First-principles data

compound  space group  system  experiment  theory  remark  result
ErFeC2  Amm2  -  -  PBEsol+DMFT at 600 K with a fixed double counting  4f levels left out  proportion of states on the magnetic ions at the poorer edge of the DMFT band gap, defined as 0 if the gap is absent or set by a broad band 0.0 %
gamma-TiAl  -  under 10 GPa  -  DFT-LDA  -  min. optical phonon freq. at Γ (imag. as negative) 299.1 1/cm
rock-salt SrS  Fm-3m  +3.6% biaxial strain in the (001) plane, other dimensions held  -  GLLB-SC  -  reciprocal of the direction-averaged inverse hole effective mass 0.688 mₑ
Ti3O4F4  Pm  -  -  r2SCAN meta-GGA  -  E_form -3.45 eV per atom
LiRaSF  P4/nmm  -  -  DD-r2SCANH with spin-orbit coupling  -  calculated band-gap energy 5.81 eV
Li3CdGaS4  I-4  -  -  HSEsol  -  calculated min. direct gap 3.27 eV; crystal density 3.17 g cm⁻³; decomposition energy (negative if stable) 170 meV per atom
Y(NH2)3  P63  -  -  HSE06 hybrid DFT  -  calculated min. direct gap 3.95 eV
ZnTe  F-43m  +1% uniaxial strain along [111]  unstrained ZnTe (F-43m): electron mass = 0.12 m_e (weighted average over directions)  vdW-DF-C09  -  electron effective mass 0.08 mₑ
Fe2OBr4  P-1  -  -  r2SCAN+U+rVV10  -  crystal density 3.73 g cm⁻³; decomposition energy (negative if stable) 105 meV per atom
Ca3Cu2O4Cl2  I4/mmm  -  -  r2SCAN meta-GGA  -  energy width ΔE of the transparent range above the lowest plasmon resonance 0.00 eV; hyperbolic bandwidth 1.17 eV; chroma C* 14; L* 37; colour coordinate a* 13; b* 4
CaGa2P2  P63/mmc  -  -  r2SCAN+rVV10  -  lowest optical phonon frequency ω_opt(Γ) 60 1/cm; ω_max(Γ) with LO–TO splitting 366 1/cm
ScCl3  Immm  -  -  r2SCAN meta-GGA  -  magnetic moment per atom 0.00 μ_B/atom
CsPd5TlTe2  P4/mmm  -  -  phonons alone in PBEsol, at 300 K, with spin-orbit coupling  -  intrinsic (phonon-limited) resistivity ρ_e-ph at T = 300 K with spin-orbit coupling (SOC) 44.26 μΩ-cm; conduction-electron mean free path at 300 K with spin-orbit effects included 6.1 nm
Ga  Cmce  +3.6% shear strain between [010] and [001]  -  DFT-LDA  -  density of states within about 0.2 eV of the Fermi energy 0.213 states/eV per atom; average electron speed at the Fermi level 7.934 10⁵ m/s; strain energy per atom 3.389 meV per atom; τ 1.639 GPa
Au3NbTe4  P-43m  -  -  HSE06 hybrid DFT  -  calculated band-gap energy 1.61 eV
BN  F-43m  +1% biaxial strain in the (001) plane  -  RPBE  -  electron effective mass 0.40 mₑ
HeNiO2  R-3m  element: He  -  r2SCAN+rVV10, harmonic  -  minimum optical phonon frequency at q = 0 (r2SCAN, imaginary given as negative) 64 1/cm; r2SCAN wavenumber of the highest optical mode at Γ excluding the non-analytical term 692 1/cm; lowest wavenumber of the cell-doubling phonons calculated with r2SCAN (negative if imaginary) 13 1/cm; max. imag. phonon freq. (r2SCAN, listed as negative, 0 if none) 0 1/cm; highest frequency in the r²SCAN phonon dispersion 695 1/cm; r²SCAN mean phonon frequency 388 1/cm
otavite (CdCO3)  R-3c  -  -  HSE06@PBE  -  calculated direct gap E_g,dir 5.493 eV
α-quartz SiO2  -  -  -  r2SCAN meta-GGA  -  magnetic moment per atom 0.00 μ_B/atom
SiC  P3m1  -1.5% biaxial strain parallel to (0001)  unstrained SiC (24-layer polytype, R3m): volume = 10.37 Å³/atom (diffraction)  PET-OMat-S (machine-learned potential)  -  V/N 10.6 Å³ per atom
Zr2As  P63/mmc  -  -  r2SCAN meta-GGA  -  maximum atomic magnetic moment μ_max 0.06 Bohr magnetons; volume magnetization μ_0M 0.06 T; abs(P(E_F)) 46 %; ferromagnetic stabilization energy relative to the lowest competing magnetic order 3 meV per magnetic atom
Zr2TaC2N  P-3m1  -  -  DFT (PBEsol)  -  density of states within about 0.2 eV of the Fermi energy 0.278 states/eV per atom; G_Hill 190.5 GPa; aggregate Young's modulus Y (VRH) 465.8 GPa; C11 520.0 GPa; C12 138.5 GPa; C13 178.2 GPa
K3Cu4F12  I4mm  -  -  r2SCAN meta-GGA  -  crystal density 4.03 g cm⁻³; energy of cohesion 3.70 eV per atom; total density of states (TDOS) at E_F 0.19 per eV per atom
CsK4Cl5  C2/m  -  -  r2SCAN+rVV10  -  E_form -2.23 eV per atom